NbAu7 in Pmmm was studied in r2SCAN, where its cell volume per atom equals 17.7 A^3/atom.

BaYZrPdAu in #59 was studied in r2SCAN, where its cell volume per atom equals 27.5 A^3/atom.

Within r2SCAN, CaEr2S4 in Pnma is found to have a cell volume per atom of 23.1 A^3/atom.

ZnInAl in #129 was studied in PBEsol, where its cell volume per atom equals 18.8 A^3/atom.

Within r2SCAN, Ti₂Ir₃Pt₃ in #47 is found to have a cell volume per atom of 14.6 A^3/atom.

Within SevenNet-0 (machine-learned potential), Ba₃CdO₄ in #38 is found to have a cell volume per atom of 20.8 A^3/atom.

Mg₃ZnTe₄ in #215 was studied in r²SCAN+D3(BJ)-ATM, where its cell volume per atom equals 32.0 A^3/atom.

Within r2SCAN, SrZn₂In₂ in #139 is found to have a cell volume per atom of 23.6 A^3/atom.

Within r²SCAN+rVV10, Cs2PuI4Br2 in C2/m is found to have a cell volume per atom of 42.3 A^3/atom.

Zr₂Fe₃Al in #194 was studied in r2SCAN, where its cell volume per atom equals 15.3 A^3/atom.

Within r2SCAN, MgRh₂B₂ in #139 is found to have a cell volume per atom of 11.6 A^3/atom.

Within PBEsol, Co₃RhSi₈ in #89 is found to have a cell volume per atom of 12.4 A^3/atom.

HgGeS in #59 was studied in r²SCAN+rVV10, where its cell volume per atom equals 23.8 A^3/atom.

Pd₅Al₆ in #71 was studied in r2SCAN, where its cell volume per atom equals 14.9 A^3/atom.

YSc₂Hf₃N₆ in #12 was studied in PET-OMAD-S (machine-learned potential), where its cell volume per atom equals 11.7 A^3/atom.

Within r²SCAN+rVV10, a random solid solution of SnTe₀.₉Se₀.₁ in #62 is found to have a cell volume per atom of 31.8 A^3/atom.

Within r²SCAN+rVV10, La₂Te₂S in #36 is found to have a cell volume per atom of 33.2 A^3/atom.

AgAlSnS₄ in #82 was studied in PET-OMat-S+D3(BJ) (machine-learned potential), where its cell volume per atom equals 23.2 A^3/atom.

Sn₂Pt₂S₃Se₅ in #6 was studied in r²SCAN+rVV10, where its cell volume per atom equals 22.8 A^3/atom.

Within r2SCAN, SrNbWTe₅ in #11 is found to have a cell volume per atom of 30.4 A^3/atom.

Within HSEsol, SrGa2Te2Se2 in Cccm is found to have a cell volume per atom of 29.4 A^3/atom.

CaTiN₂ in #122 was studied in PBEsol, where its cell volume per atom equals 14.0 A^3/atom. Experiment gives CaTiN2 (Pmmn) a volume of 13.41 Å³/atom (293 K, diffraction).

Within WC, Ca2SSe in R-3m (+0.75% biaxial strain in the (0001) plane) is found to have a cell volume per atom of 24.1 A^3/atom.

Within PBEsol, CsKMgSnS₄ in #23 is found to have a cell volume per atom of 26.9 A^3/atom.